Computed values

- SrCa3Lu8O16 (Pm): r2SCAN+U ΔSCF, scaled to measurement estimated E_abs (Ce³⁺, lowest 4f→5d) 2.85 eV
- Fe2Ga3Al5 (Cmcm): r2SCAN density 5.11 g cm⁻³, decomposition energy ΔEd (compound minus competing phases) 77 meV/atom, cohesive energy 3.67 eV atom⁻¹, DOS at the Fermi level 0.22 per eV per atom
- SrIn2ZrN4 (R-3m): r2SCAN E_form -0.65 eV atom⁻¹
- V4Fe2Si5 (Ibam), at 300 kelvin: r2SCAN (remark: metallic, and in good metals electrons carry most of the heat; the lattice part leaves out scattering by electrons, so may be too high) lattice thermal conductivity 9.6 W/(m K), lattice thermal conductivity without isotope scattering 9.7 W/(m K), lattice thermal conductivity κL for 100 nm grains 6.2 W/(m K), phonon thermal diffusivity 3.4 mm²/s, volumetric heat capacity at constant volume 2.85 MJ/(m³ K), heat-capacity-weighted mean anharmonic linewidth relative to frequency (%) 0.85
- KAgZnCl4 (P2_1/m): r2SCAN+rVV10 E_above_hull 21 meV/atom, cohesive energy 3.03 eV atom⁻¹, density 3.39 g cm⁻³
- Ag2GaAlS4 (I-4), Mg(Ga), under the most favorable growth conditions for the defect: r2SCAN with HSE06 band edges (remark: further charges may be stable) E_form at the VBM (q = 0) 0.87 eV, E_form at the VBM (q = -1) 1.47 eV
- caesium silver indium chloride double perovskite: vdW-DF2 cell length a 10.816 angstrom [experimental value: a = 10.47 Å (cubic double perovskite (elpasolite), 300 K, powder XRD)]
- GeAs4Se8 (F-43m), electrons in the conduction band: HSE06 + SOC Seebeck coefficient (1e+18 cm⁻³ doping, 900 K) -440 μV/K, Seebeck coefficient (1e+19 cm⁻³ doping, 900 K) -372 μV/K, Seebeck coefficient (1e+20 cm⁻³ doping, 900 K) -191 μV/K, Seebeck coefficient (1e+21 cm⁻³ doping, 900 K) -54 μV/K
- Ba2AuGa3 (Fmmm): r2SCAN cell volume per atom 28.7 A^3/atom
- Ge3Cl5F (Cm): r2SCAN+rVV10 electron effective mass m* 0.83 m0
- Zr(0001)–monolayer GeSe interface: r2SCAN+rVV10 with HSE06 band edges (remark: the sheet didn't stay whole; this method failed a lab check: a barrier's change between two contacts, against spectra) Schottky barrier to the conduction band 1.17 eV, Schottky barrier to the valence band 0.696 eV
- La2PtCuGe4 (Amm2): r2SCAN ρλ figure of merit along the worst transport axis 34.8 ×10⁻¹⁶ Ω m²
- SnNb2O6 (tin niobate) (R3m): r2SCAN frequency of the strongest IR mode 648 cm⁻¹, absolute infrared intensity of the most intense band 2868 km/mol, IR intensity summed over all modes 17651 km/mol, frequency of the highest polar LO mode 936 cm⁻¹
- BaAg2SiTe4 (I-42m): r2SCAN+rVV10 cell volume per atom 31.5 A^3/atom
- In2AlP3 (C2/m), (001) biaxial strain, ε = +1.5%: WC cell volume per atom 19.7 A^3/atom
- Cs2Co3CrF12 (R-3m): HSE06 calculated spin-resolved band gap (one channel) 6.47 eV